How well do first-principles methods describe pyrochlore La2Hf2O7 (Fd-3m)?

### Thermal expansion at 300 K
| source | value | notes |
|---|---|---|
| lab | 8.76 10⁻⁶/K | - |
| r²SCAN+rVV10, quasi-harmonic to first order | 8.2 10⁻⁶/K | calculated |
| DFT (r2SCAN) | 9.6 10⁻⁶/K | calculated |
| r²SCAN+rVV10 | 8.6 10⁻⁶/K | calculated |
| r²SCAN, quasi-harmonic to first order | 9 10⁻⁶/K | calculated |

### Lattice constant a
| source | value | notes |
|---|---|---|
| lab | 10.78 Å | pyrochlore |
| lab | 10.755 Å | pyrochlore, powder, calcined at 1400 °C, synchrotron XRD |
| lab | 10.753 Å | pyrochlore, powder, calcined at 1200 °C, synchrotron XRD |
| lab | 10.792 Å | polycrystal, 295 K, synchrotron X-ray diffraction |
| r²SCAN+D4 | 10.75 Å | calculated |
| vdW-DF2 | 11.01 Å | calculated |
| vdW-DF-cx | 10.73 Å | calculated |
| DFT (PBE) | 10.83 Å | calculated |
| DFT (LDA) | 10.62 Å | calculated |
| DFT (PBEsol) | 10.69 Å | calculated |
| optB86b-vdW | 10.77 Å | calculated |
| DFT (r2SCAN) | 10.74 Å | calculated |
| vdW-DF3-opt2 | 10.76 Å | calculated |
| B3LYP | 10.86 Å | calculated |
| revPBE+D3 | 10.78 Å | calculated |
| HSE06+D3 | 10.69 Å | calculated |
| PBE0 | 10.77 Å | calculated |
| hybrid DFT (HSE06) | 10.76 Å | calculated |

### Density
| source | value | notes |
|---|---|---|
| lab | 7.84 g/cm³ | pyrochlore |
| DFT (PBE) | 7.807 g/cm³ | calculated |
| r²SCANh | 7.96 g/cm³ | calculated |
| DFT (r2SCAN) | 7.93 g/cm³ | calculated |
| hybrid DFT (HSE06) | 7.95 g/cm³ | calculated |
| DFT (PBEsol) | 8.08 g/cm³ | calculated |
| DFT (LDA) | 8.28 g/cm³ | calculated |
| PBE0 | 7.95 g/cm³ | calculated |
| HSEsol | 8.14 g/cm³ | calculated |
| r²SCAN+rVV10 | 8 g/cm³ | calculated |
| r²SCAN0 | 8.01 g/cm³ | calculated |

### Highest zone-center phonon (calculated without LO-TO splitting)
| source | value | notes |
|---|---|---|
| lab | 755 cm⁻¹ | pyrochlore, powder, highest Raman-active mode, F2g, Raman spectroscopy |
| revPBE | 717 cm⁻¹ | calculated |
| DFT (PBEsol) | 747 cm⁻¹ | calculated |
| vdW-DF-cx | 756 cm⁻¹ | calculated |
| PBEsol, harmonic, on the crystal relaxed again in that | 747 cm⁻¹ | calculated |
| DFT (LDA) | 764 cm⁻¹ | calculated |
| hybrid DFT (HSE06) | 761 cm⁻¹ | calculated |
| DFT (r2SCAN) | 756 cm⁻¹ | calculated |
| DFT (PBE) | 728 cm⁻¹ | calculated |
| r²SCAN+rVV10 | 762 cm⁻¹ | calculated |
| optB86b-vdW | 751 cm⁻¹ | calculated |
| PBE0 | 762 cm⁻¹ | calculated |
| BLYP | 714 cm⁻¹ | calculated |
| r²SCAN+D3(BJ) | 762.2 cm⁻¹ | calculated |
| LAK | 757 cm⁻¹ | calculated |

### Heat capacity at 300 K
| source | value | notes |
|---|---|---|
| lab | 229.4 J/(mol K) | heat capacity, 298.15 K, adiabatic calorimetry |
| r²SCAN+rVV10, quasi-harmonic to first order, at constant pressure, with the electrons' part, if any | 225.5 J/(K mol La2Hf2O7) | calculated |
| r²SCAN, quasi-harmonic to first order, at constant pressure, with the electrons' part, if any | 226.6 J/(K mol La2Hf2O7) | calculated |